DFT-r2SCAN gives Ti$_{2}$Zn$_{3}$Sn (No. 47) a mean atomic volume of 16.1 A^3/atom. DFT-HSE06 gives cesium trichlorostannate (No. 140) a mean atomic volume of 34.8 A^3/atom. Measurements on CsSnCl3 (Pm-3m) find a volume of 33.35 Å³/atom (diffraction). DFT-PBEsol predicts that Ba$_{2}$Cu$_{2}$PAs (No. 187) has a mean atomic volume of 23.3 A^3/atom. r2SCAN+U+rVV10 predicts that Mg$_{2}$CoBr$_{6}$ (No. 162) has a mean atomic volume of 25.9 A^3/atom. DFT-r2SCAN predicts that Sc6Si (Pbcm) has a mean atomic volume of 23.6 A^3/atom. DFT-HSE06 gives Mn3Si (Pm-3n) (remark: doubtful) a mean atomic volume of 15.4 A^3/atom. As measured, Mn3Si (Fm-3m) has a volume of 11.71 Å³/atom (diffraction). DFT-PBEsol predicts that NiFe2ZnN (P4/mmm) has a mean atomic volume of 10.3 A^3/atom. DFT-r2SCAN gives Mg$_{5}$Ag$_{2}$Sb$_{4}$ (No. 121) a mean atomic volume of 26.8 A^3/atom. MACE-MPA-0 (machine-learned potential) gives WRu2Ni (P4/mmm) (+2% uniaxial strain along [001]) a mean atomic volume of 13.6 A^3/atom. DFT-r2SCAN predicts that AgCd2InS4 (I-42m) (at 3 GPa) has a mean atomic volume of 23.9 A^3/atom. DFT (LDA) gives BaMg4O5 (C2/m) a mean atomic volume of 11.7 A^3/atom. SevenNet-l3i5 (machine-learned potential) predicts that MgBeMn$_{2}$Te$_{4}$ (No. 8) (remark: doubtful) has a mean atomic volume of 30.3 A^3/atom. DFT-r2SCAN predicts that BaEuZr2O6 (P4/mmm) has a mean atomic volume of 14.5 A^3/atom. r2SCAN+rVV10 gives B3ON2H (Cm) a mean atomic volume of 9.5 A^3/atom. DFT-r2SCAN predicts that ScTi$_{3}$Co$_{4}$ (No. 123) has a mean atomic volume of 13.9 A^3/atom. DFT-r2SCAN gives ScNb$_{2}$Ru$_{3}$ (No. 123) a mean atomic volume of 15.9 A^3/atom.